When intermetallic YFeNi4 (space group No. 187) is calculated with DFT (PBEsol), the lattice constant a is 4.864 Å, the lattice constant c is 3.882 Å, the density is 7.922 g/cm³, the mean distance to the nearest neighbour is 2.464 Å and the mean distance from Ni to its 6 nearest neighbours is 2.403 Å.

When zincblende cadmium(II) selenide is calculated with DFT (PBE), the lattice constant a is 6.196 Å, the density is 5.345 g/cm³, the mean distance to the nearest neighbour is 2.683 Å and the mean distance from Se to its 4 nearest neighbours is 2.683 Å. Experimentally, it has a = 6.06 Å (zincblende, 300 K) and a density of 5.67 g/cm³ (zincblende).

When GaIn2P2As (space group No. 119) is calculated with DFT (PBEsol), the lattice constant a is 4.090 Å, the lattice constant c is 17.51 Å, the density is 4.948 g/cm³ and the mean distance to the nearest neighbour is 2.483 Å.

We ran DFT (PBE) on B82 InNi2 and found that its lattice constant a is 4.310 Å, its lattice constant c is 5.249 Å, its density is 9.132 g/cm³, its mean distance to the nearest neighbour is 2.534 Å, its shortest distance from In to its first shell of neighbours is 2.488 Å and its longest distance from In to its first shell of neighbours is 2.813 Å. Experimentally, it has a = 4.2 Å (NiAs type).

We ran r2SCAN meta-GGA on MgCdZnTe3 (magnesium cadmium zinc telluride) (space group No. 156) and found that its lattice constant a is 4.496 Å and its lattice constant c is 22.29 Å.

We ran DFT (PBEsol) on LaHgGa (space group P-6m2) and found that its lattice constant a is 4.682 Å, its lattice constant c is 3.835 Å, its density is 9.332 g/cm³ and its mean distance to the nearest neighbour is 2.907 Å.

When manganese aluminium boride MAB phase (space group No. 65) (under uniaxial strain of -1.6% in the [100] direction) is calculated with DFT (PBE), the lattice constant a is 2.845 Å, the lattice constant b is 11.18 Å, the lattice constant c is 2.840 Å, the density is 5.827 g/cm³, the mean distance to the nearest neighbour is 2.000 Å and the shortest distance from B to its first shell of neighbours is 1.736 Å. As measured, Mn2AlB2 (orthorhombic Fe2AlB2-type MAB phase, Cmmm) has a = 2.918, b = 11.038, c = 2.893 Å (single crystal, on the paper's own axes).

We ran rev-vdW-DF2 on graphite (C) (space group P63/mmc) (+1% biaxial strain in the (0001) plane) and found that its lattice constant a is 2.490 Å, its lattice constant c is 6.591 Å, its density is 2.255 g/cm³, its mean distance to the nearest neighbour is 1.437 Å, its shortest distance from C to its first shell of neighbours is 1.437 Å and its longest distance from C to its first shell of neighbours is 1.437 Å. Experiment gives unstrained C (hexagonal diamond, P63/mmc) a density of 3.51 g/cm³ (theoretical density). Experiment gives unstrained C (hexagonal, P63/mmc) a = 2.46, c = 6.71 Å.

We ran DFT (PBEsol) on zincblende beryllium monosulfide (space group No. 216) (at p = 3 GPa) and found that its lattice constant a is 4.804 Å, its density is 2.461 g/cm³, its mean distance to the nearest neighbour is 2.080 Å, its shortest distance from Be to its first shell of neighbours is 2.080 Å, its longest distance from Be to its first shell of neighbours is 2.080 Å and its change in volume is -2.876 %. Experimentally, BeS (ZnS type, F-43m) at ambient pressure has a density of 2.36 g/cm³. Experimentally, BeS (sphalerite, F-43m) at ambient pressure has a = 4.865 Å (298 K).

When lanthanum aluminum germanide (space group No. 109) (at p = 1.5 GPa) is calculated with DFT (PBEsol), the lattice constant a is 4.279 Å, the lattice constant c is 14.68 Å, the density is 5.895 g/cm³, the mean distance to the nearest neighbour is 2.712 Å, the shortest distance from Al to its first shell of neighbours is 2.445 Å and the longest distance from Al to its first shell of neighbours is 2.465 Å. When LaAlGe (tetragonal, ordered alpha-ThSi2 derivative, I41md) at ambient pressure is measured, a = 4.339, c = 14.821 Å (single crystal, 300 K, powder XRD).

We ran DFT (PBEsol) on AlB2-type lutetium diboride (space group No. 191) and found that its lattice constant a is 3.216 Å, its lattice constant c is 3.657 Å, its density is 9.969 g/cm³, its mean distance to the nearest neighbour is 2.106 Å and its mean distance from Lu to its 12 nearest neighbours is 2.606 Å. Experiment gives it a = 3.244, c = 3.706 Å (diffraction) and a density of 9.76 g/cm³ (AlB2 type, calculated from lattice constants).

When lanthanum oxytelluride (space group No. 139) is calculated with DFT (PBEsol), the lattice constant a is 4.082 Å, the lattice constant c is 12.95 Å, the density is 6.731 g/cm³, the mean distance to the nearest neighbour is 2.598 Å, the shortest distance from La to its first shell of neighbours is 2.363 Å and the longest distance from La to its first shell of neighbours is 2.363 Å. In experiments on it, a = 4.119, c = 13.085 Å (powder X-ray diffraction).

When antifluorite Mg2Sn (space group Fm-3m) is calculated with DFT (PBEsol), the lattice constant a is 6.746 Å, the density is 3.620 g/cm³, the mean distance to the nearest neighbour is 2.921 Å, the shortest distance from Mg to its first shell of neighbours is 2.921 Å and the longest distance from Mg to its first shell of neighbours is 2.921 Å. In the lab, it shows a = 6.777 Å (fluorite type (C1)) and a density of 3.57 g/cm³ (antifluorite).

When zinc substituting for nickel (site 5 of 8) in Ni8GeSi3 (space group No. 6) (1-in-16 replacement) is calculated with DFT (PBEsol), the lattice constant a is 4.962 Å, the lattice constant b is 3.747 Å, the lattice constant c is 7.103 Å, the mean distance from the doped site to its 13 nearest neighbours is 2.575 Å and the change in volume per atom is 1.603 %.

When galena (lead monosulfide) (space group No. 225) is calculated with r2SCAN meta-GGA, the lattice constant a is 5.975 Å, the density is 7.450 g/cm³, the mean distance to the nearest neighbour is 2.987 Å, the shortest distance from Pb to its first shell of neighbours is 2.987 Å and the longest distance from Pb to its first shell of neighbours is 2.987 Å. Experiment gives PbS (Fm-3m) a = 5.93 Å (rock salt, 298 K) and a density of 7.5 g/cm³ (300 K).

We ran DFT (PBEsol) on α-quartz silicon(IV) oxide (biaxial ε_∥ = -0.5%, (0001) plane) and found that its lattice constant a is 4.934 Å, its lattice constant c is 5.459 Å, its density is 2.601 g/cm³, its mean distance to the nearest neighbour is 1.621 Å, its shortest distance from O to its first shell of neighbours is 1.621 Å and its longest distance from O to its first shell of neighbours is 1.625 Å. Experimentally, unstrained SiO2 (α-quartz, P3121) has a = 4.91, c = 5.41 Å and a density of 2.648 g/cm³.

We ran DFT (PBEsol) on aluminum substituting for tin in SnGe9 (tin germanide) (space group No. 160) (1-in-4 replacement) and found that its lattice constant a is 4.050 Å, its lattice constant c is 50.05 Å, its mean distance from the doped site to its 4 nearest neighbours is 2.452 Å and its change in volume per atom is -1.302 %.

We ran DFT (PBEsol) on MnP-type palladium monosilicide and found that its lattice constant a is 5.576 Å, its lattice constant b is 3.415 Å and its lattice constant c is 6.103 Å. When it is measured, a = 5.65, b = 3.4, c = 6.15 Å (powder, X-ray diffraction, on the paper's own axes).

When NbSiC2 (space group No. 156) is calculated with DFT (PBEsol), the lattice constant a is 3.194 Å, the lattice constant c is 5.503 Å, the density is 4.951 g/cm³ and the mean distance to the nearest neighbour is 1.951 Å.

When SnGeSTe (space group R3m) is calculated with DFT (PBEsol), the lattice constant a is 4.105 Å, the lattice constant c is 20.47 Å, the density is 5.852 g/cm³, the mean distance to the nearest neighbour is 2.787 Å and the shortest distance between two atoms is 2.743 Å.

When magnesium substituting for lithium in SrBa3Li2Na2H12 (space group No. 115) (1-in-4 replacement) is calculated with DFT (PBE), the lattice constant a is 5.830 Å, the lattice constant c is 8.229 Å, the mean distance from the doped site to its 6 nearest neighbours is 1.934 Å and the change in volume per atom is 2.056 %.

We ran r2SCAN meta-GGA on LiFeP (space group P4/nmm) and found that its lattice constant a is 3.672 Å and its lattice constant c is 5.837 Å. In experiments on it, a = 3.692, c = 6.031 Å (anti-PbFCl structure).

When Mg3CdS4 (magnesium cadmium sulfide) (space group No. 215) (biaxial ε_∥ = -3%, (111) plane) is calculated with DFT (PBEsol), the lattice constant a is 5.629 Å, the density is 2.925 g/cm³, the mean distance to the nearest neighbour is 2.424 Å, the shortest distance from Mg to its first shell of neighbours is 2.413 Å, the longest distance from Mg to its first shell of neighbours is 2.435 Å and the strain normal to the (111) plane is 2.582 %.

When Hf2CN (space group No. 160) is calculated with DFT (PBEsol), the lattice constant a is 3.490 Å, the lattice constant c is 16.98 Å, the density is 10.66 g/cm³ and the mean distance to the nearest neighbour is 2.123 Å.

When shandite Sn2Ni3S2 is calculated with DFT (PBEsol), the lattice constant a is 5.424 Å, the lattice constant c is 13.03 Å, the density is 7.168 g/cm³, the mean distance to the nearest neighbour is 2.315 Å, the shortest distance from Ni to its first shell of neighbours is 2.163 Å and the longest distance from Ni to its first shell of neighbours is 2.163 Å. Experimentally, Sn2Ni3S2 (R-3m) has a = 5.464, c = 13.196 Å (diffraction) and a density of 6.97 g/cm³ (rhombohedral, calculated from X-ray cell).

We ran DFT (PBEsol) on CoPt (space group C2/m) and found that its lattice constant a is 8.777 Å, its lattice constant b is 2.665 Å, its lattice constant c is 4.514 Å, its density is 16.33 g/cm³, its mean distance to the nearest neighbour is 2.553 Å and its β of the conventional cell is 101.8 °. When CoPt (P4/mmm) is measured, the density is 15.5 g/cm³ (permanent magnet grade).

When cadmium carbodiimide (space group No. 166) is calculated with DFT (PBEsol), the lattice constant a is 3.535 Å, the lattice constant c is 14.53 Å, the density is 4.827 g/cm³ and the mean distance to the nearest neighbour is 1.517 Å. In experiments on it, a = 3.532, c = 14.555 Å (diffraction).

We ran DFT (PBEsol) on GaAlSb2 (gallium aluminum antimonide) (space group No. 115) (at p = 4 GPa) and found that its lattice constant a is 4.253 Å, its lattice constant c is 6.000 Å, its density is 5.205 g/cm³, its mean distance to the nearest neighbour is 2.599 Å, its shortest distance from Ga to its first shell of neighbours is 2.596 Å and its longest distance from Ga to its first shell of neighbours is 2.596 Å.

We ran DFT (PBEsol) on In2AlN3 (space group P-3m1) (+1.2% uniaxial strain along [0001]) and found that its lattice constant a is 3.141 Å, its lattice constant c is 7.892 Å, its density is 7.356 g/cm³, its mean distance to the nearest neighbour is 2.206 Å, its shortest distance from N to its first shell of neighbours is 2.125 Å and its longest distance from N to its first shell of neighbours is 2.318 Å.

When rhombohedral Sb (space group R-3m) (at 0.5 GPa) is calculated with DFT (PBEsol), the lattice constant a is 4.310 Å, the lattice constant c is 10.99 Å, the density is 6.861 g/cm³, the mean distance to the nearest neighbour is 2.923 Å, the shortest distance from Sb to its first shell of neighbours is 2.923 Å and the longest distance from Sb to its first shell of neighbours is 3.276 Å. Experimentally, Sb (R-3m) at ambient pressure has a density of 6.691 g/cm³ (at STP). Experimentally, Sb (rhombohedral, R-3m) at ambient pressure has a = 4.308, c = 11.274 Å (298 K).

When Ba2EuWO6 (space group C2/m) is calculated with PBE+U, the lattice constant a is 10.54 Å, the lattice constant b is 6.105 Å, the lattice constant c is 6.190 Å and the β of the conventional cell is 124.9 °.

We ran DFT (PBEsol) on AlB3N4 (space group No. 115) and found that its lattice constant a is 2.665 Å, its lattice constant c is 7.776 Å, its density is 3.470 g/cm³, its mean distance to the nearest neighbour is 1.623 Å, its shortest distance from Al to its first shell of neighbours is 1.822 Å and its longest distance from Al to its first shell of neighbours is 1.822 Å.